First-principles data

When wolframite InTaO4 (P2/c) is calculated with HSE, the volume per atom is 12 Å3/atom. Measurements on InTaO4 (P2/c) find a volume of 11.98 Å³/atom (diffraction).
We ran r²SCAN on the titanium-vacancy pair (Ti_Mg–V_O) in B1 MgO (remark: Ti_Mg–v_O(+4) may not be converged) and found that its E_rel (lowest found at r = 3.64 Å, q = +4, zero at the nearest pair) is -0.58 eV and its E_rel (lowest found at r = 4.7 Å, q = +4, zero at the nearest pair) is -0.71 eV.
We ran r²SCAN+rVV10 on Ta(110) on ZrO2(111) (baddeleyite structure) (remark: this method failed a lab check: a work of adhesion's change between two substrates) and found that its interface separation energy is 2.38 J/m^2, its work of adhesion Wad (at most 2γ_metal) is 2.38 J/m^2 and its contact angle θ is 100 °.
We ran r²SCAN on tetragonal HfPdIn5 (No. 123) and found that its volume per atom is 22 Å3/atom.
We ran SevenNet-l3i5 (machine-learned potential) on tetragonal LaTiPd2Zn (No. 119) and found that its lowest Γ-point phonon frequency excluding acoustic modes (imaginary reported as negative) is 68.70 cm-1.
When monoclinic CdZn6Se3Te4 (No. 8) is calculated with B1WC, the theoretical largest Eg near the Fermi energy is 0.979 eV and the theoretical E_gap (HOMO-LUMO) is 0.979 eV.
We ran r²SCAN on orthorhombic Ta5Nb6Sb (No. 71) and found that its optical absorption per unit volume of a small spherical particle in water between 400 and 700 nm is 14 μm²/μm³ and its optical absorption per unit volume of a small spherical particle in water between 700 and 1350 nm is 3.9 μm²/μm³.
When Sc2Co3Ir3B4 (P6/mmm) (1 + 1 superlattice) is calculated with GGA-PBEsol, the theoretical Eg is 0.0 eV.
When Y5Pd2In (I4/mcm) is calculated with r²SCAN, the ρλ product along the least favorable axis is 27.3 ×10⁻¹⁶ Ω m² and the degree of spin polarization of the current is -7 %.
When orthorhombic MgZn3Se2Te2 (No. 65) (same cell size and shape as MgCd3Se2Te2) is calculated with HSE, the theoretical Eg is 0.0 eV.
We ran r²SCAN+U+rVV10 on FeGa2Cl8 (C2/c) and found that its electron effective mass me* along the b direction is 9.8 mₑ.
We ran r²SCAN on orthorhombic V12Ga3P (No. 47) and found that its ρλ product along the least favorable axis is 23.0 ×10⁻¹⁶ Ω m².
When orthorhombic Hf3AlB4 (No. 47) is calculated with r²SCAN, the principal EFG component Vzz at the Al site is -0.48 ×10²¹ V/m², the EFG asymmetry parameter η at the Al site is 0.39, the Al quadrupolar coupling constant CQ (absolute value) is 1.69 MHz and the highest zero-field quadrupole resonance frequency of the Al nuclei is 0.494 MHz.
We ran r²SCAN on orthorhombic LaIrSi2 (No. 63) and found that its ε″ (interband, 3 eV) is 11 and its ε″ (interband, 5 eV) is 9.4.
We ran r²SCAN on BaRu2Sb2 (I4/mmm) and found that its electronic DOS in a window of about ±0.2 eV centered on the Fermi energy is 0.334 states/eV per atom, its free-carrier plasma energy averaged over all directions is 3.038 eV, its intraband plasma frequency ωp (E ∥ ab) is 2.865 eV, its Drude plasma energy ħω_p along the c axis is 3.357 eV, its mean ρ0 × λ over crystal directions is 28.90 10⁻¹⁶ Ω m² and its ab-plane ρ × λ is 30.75 10⁻¹⁶ Ω m².
When hexagonal MoRu7 (No. 187) is calculated with HSE, the electronic DOS in a window of about ±0.2 eV centered on the Fermi energy is 0.666 states/eV per atom.